[measured] Ti3Al (DO19, P63/mmc, Z = 2): volume of the unit cell = 134 Å³
[measured] NiSbS (P213, 12 atoms per cell, diffraction): volume of the unit cell = 206 Å³